DFT results

- Ge₂Si₃C₃ (space group Amm2), neutral native Ge interstitial, 32-atom cell: DFT-PBEsol average DOS within approximately ±0.4 eV of the Fermi level 0.173 states/eV per atom
- InAlP₂ (1 1 2) surface (space group P4̄m2), terminated by P over InAl, from the bulk band edges: DFT-r2SCAN surface electron affinity χ 3.67 eV
- AlB2-type CrB₂ (space group P6/mmm): revPBE+D3 shear modulus of a randomly oriented polycrystal 215 GPa, effective isotropic Young modulus Y 513 GPa, isotropic Poisson ratio ν 0.195, elastic stiffness coefficient c11 657 GPa, elastic stiffness coefficient c12 148 GPa, elastic stiffness coefficient c13 119 GPa [observed: shear modulus 175 GPa (single crystal, 300 K, rectangular parallelepiped resonance), Young's modulus 540 GPa, Poisson's ratio 0.206 (single crystal, 300 K, rectangular parallelepiped resonance), C11 583.7 GPa (single crystal, 300 K, rectangular parallelepiped resonance), C12 117.3 GPa (single crystal, 300 K, rectangular parallelepiped resonance), C13 119.7 GPa (single crystal, 300 K, rectangular parallelepiped resonance)]
- CaY₂Ag (space group P4mm): DFT-r2SCAN electric field gradient V_zz at Ca -1.41 ×10²¹ V/m², (V_xx − V_yy)/V_zz at the Ca site 0.00, abs(C_Q) for Ca 1.39 MHz, highest ν_NQR(Ca) 0.298 MHz, electric field gradient V_zz at Ag -1.71 ×10²¹ V/m², (V_xx − V_yy)/V_zz at the Ag site 0.00
- Cu₂CdSnSe₂S₂ (space group C2), at 300 K: DFT-r2SCAN median mean free path of heat-carrying phonons 170 nm, v_median of heat-carrying phonons 2.1 km s⁻¹, median lifetime of heat-carrying phonons 56 ps
- Sr₂Ca₆RhAg (space group Fm3̄m): DFT-r2SCAN magnetic moment per atom 0.08 μ_B/atom
- Sc₂Rh₅SiB₂ (space group P4/mbm): DFT-r2SCAN scandium 3d density of states at the Fermi energy per eV per scandium atom 0.16, rhodium 4d density of states at the Fermi energy per eV per rhodium atom 0.21, silicon 3p density of states at the Fermi energy per eV per silicon atom 0.11, boron 2p density of states at the Fermi energy per eV per boron atom 0.11
- La2PdPt4Sn3 (space group P-4m2): DFT-r2SCAN width of the photon-energy range with hyperbolic dispersion 0.00 eV, ⟨ε_2^inter⟩ (800–2500 nm) 29
- Ni₈SnAs₂ (space group P1̄): DFT-r2SCAN Ni 3d PDOS per atom integrated over occupied states 8.9, Ni 3d-band center vs. E_F (occupied states) -1.85 eV, Sn 5s PDOS per atom integrated over occupied states 1.4, Sn 5s-band center vs. E_F (occupied states) -8.76 eV, Sn 5p PDOS per atom integrated over occupied states 3.1, Sn 5p-band center vs. E_F (occupied states) -4.22 eV
- Mg₃Ni₃MnO₈ (space group C2/m), neutral Ni vacancy: r2SCAN+U change in total cell magnetization due to one vacancy 0.00 μB
- Cu3B6O12·H2O (space group Fdd2): r2SCAN+U absolute difference between majority- and minority-spin VBM energies 0.07 eV, width of the fully spin-polarized energy window above the CBM 0.00 eV
- ErBiW₂O₉ (space group Pnma): r2SCAN0 cell volume per atom 13.3 Å^3/atom [observed: volume 13.79 Å³/atom (293 K, diffraction)]
- Sr₃Ga₂P₄ (space group C2/c), Ga-on-P antisite defect, site 8f at 0.12 0.32 0.02: DFT-HSE06 trap level E_t − E_v (2+/1+) 0.20 eV, trap depth E_c − E_t (2+/1+) 1.58 eV, trap level E_t − E_v (1+/0) 0.35 eV, trap depth E_c − E_t (1+/0) 1.43 eV, trap level E_t − E_v (0/1-) 0.70 eV, trap depth E_c − E_t (0/1-) 1.08 eV
- SrZn₂P₂ (space group P3̄m1): r2SCAN with spin–orbit coupling (remark: The undoped crystal's own electrons and holes change the coefficient by 10 μV/K or more up to 10¹⁸ per cm³ at 900 K, and the second set's often at heavier doping and lower temperature too. Those values hang on the gap, and on giving electrons and holes the same relaxation time. r2SCAN usually makes a gap too narrow. HSE06 gives these bands a gap of 1.45 eV) S_undoped(600 K) with DOS scattering 279 μV/K, S_undoped(900 K) with DOS scattering 152 μV/K
- LaMgZn17 (space group R3m): DFT-r2SCAN abs(C_Q) for Mg 2.34 MHz, highest ν_NQR(Mg) 0.701 MHz
- LaAgOSe (space group P4/nmm), -1% uniaxial strain along [001]: DFT-r2SCAN average transverse strain 0.257 %
- CTe₂ (space group P4₂/mnm): r2SCAN+D3(BJ) cell volume per atom 36.4 Å^3/atom
- In₇Sb₃Te₆ (space group F222): DFT-HSE06 (remark: with a line 94% as strong at 182 cm⁻¹) HSE06 frequency of the strongest IR mode 145 cm^-1
- NbW₅ (space group C2/m): DFT-r2SCAN cell volume per atom 16.2 Å^3/atom
- Cs3Sm2TbSe6 (space group C2/m): r2SCAN+rVV10 cell volume per atom 32.8 Å^3/atom
- Dy₃Ni₆Al₂ (space group Im3̄m): DFT-r2SCAN (remark: 4f levels left out) theoretical bandgap 0.00 eV
- Ba₂LiAuO₄ (space group P4/mmm): SCAN+rVV10 electron band mass 0.36 m0
- Ni2CuGa2 (space group P4/mbm): DFT-r2SCAN electric field gradient V_zz at Ni 0.66 ×10²¹ V/m², (V_xx − V_yy)/V_zz at the Ni site 0.92, abs(C_Q) for Ni 2.59 MHz, highest ν_NQR(Ni) 1.47 MHz, electric field gradient V_zz at Cu 1.86 ×10²¹ V/m², (V_xx − V_yy)/V_zz at the Cu site 0.00
- La₂IrAuGa (space group P2₁/m): DFT-r2SCAN elastic tensor component C11 73.6 GPa, elastic tensor component C12 67.0 GPa, elastic tensor component C13 56.0 GPa, elastic tensor component C22 108 GPa, elastic tensor component C23 60.2 GPa, elastic tensor component C33 74.4 GPa